formula & symmetry & case & theory & remark & result & lab value \\
\hline
DyFeO3 & Pnma & (100) surface, ending in 2 O over Dy, from the bulk band edges & r2SCAN+U & 4f levels left out & surface electron affinity (EA) 3.58 eV & - \\
LaZnSi & P-6m2 & biaxially strained by +2% in the (0001) plane & r2SCAN-L & - & DOS within ~0.2 eV of E$_{F}$ 0.690 states/eV per atom; average electron speed at the Fermi level 3.274 10⁵ m/s; strain energy 8.766 meV/atom; avg. in-plane stress (+ = tension) 3.529 GPa & - \\
C$_{8}$O$_{4}$Se$_{2}$ & Pnnm & 0.5 GPa & r2SCAN+D3(BJ) & - & mean atomic volume 14.3 A^3/atom & C8O4Se2 (Pnnm) at ambient pressure: volume 15.39 Å³/atom (diffraction) \\
NaMo$_{2}$O$_{2}$(PO$_{4}$)(P$_{2}$O$_{7}$) & P2$_{1}$/c & - & r2SCAN+U & - & second-order elastic constant C$_{46}$ 3.0 GPa & - \\
zinc-blende Ge$_{0.5}$Si$_{0.5}$ & F-43m & substitutional iridium on the germanium site (IrGe), growth conditions giving the lowest defect formation energy & r2SCAN with HSE06 band edges & - & formation energy (E$_{F}$ = E$_{g}$/2) 1.92 eV & - \\
Bi2Sb4Se4Te5 & P1 & neutral Sb vacancy (site 2 of 4), 30-atom cell, from the pure elements & r2SCAN+D3(BJ) & - & energy of formation 1.58 eV & - \\
Fe$_{2}$Rh$_{3}$Al$_{5}$ & P4/mmm & - & DFT (r2SCAN) & - & ΔE$_{f}$ -0.77 eV atom⁻¹ & - \\
low-temperature Ru$_{2}$Ge$_{3}$ & - & substitutional phosphorus on the germanium site (PGe), crystallographic site 8d, x/a = 0.07, y/b = 0.22, z/c = 0.96 & r2SCAN with HSE06 band edges & - & (+/0) thermodynamic transition level above the valence band edge 0.86 eV; (+/0) thermodynamic transition level below the conduction band edge 0.01 eV & - \\
half-Heusler HfNiSi & - & absolute temperature 600 K & DFT (r2SCAN) & - & phononic part of the thermal conductivity 14 W/mK; isotopically pure lattice thermal conductivity 14 W/mK; phonon thermal conductivity for a grain size of 100 nm 5.6 W/mK; phononic thermal diffusivity 5.4 mm²/s; C$_{V}$ per unit volume 2.54 MJ/(m³ K); heat-capacity-weighted anharmonic linewidth (% of frequency) 1.1 & - \\
C12H22CaO14 & C2 & (101) surface, ending in H (out of HO2) over O, H, 2 H, 2 O (out of HO2) and H, from the bulk band edges & hybrid DFT (HSE06) & - & valence band maximum below the vacuum level 7.67 eV & - \\
TiNi5P & P4/mmm & - & DFT (r2SCAN) & - & ħω_p (intraband, unscreened) 2.64 eV; minimum unscreened ħω_p over polarizations 2.48 eV; lowest plasmon energy 17.14 eV; solar absorptance of an opaque sample 40 %; visible transmittance T$_{vis}$ at a film thickness of 10 nm 13 %; hyperbolic bandwidth 0.00 eV & - \\
Mn2Ga5 & P4/mbm & - & r2SCAN, from the optical spectrum & - & intraband plasma energy ħω_p 3.56 eV & - \\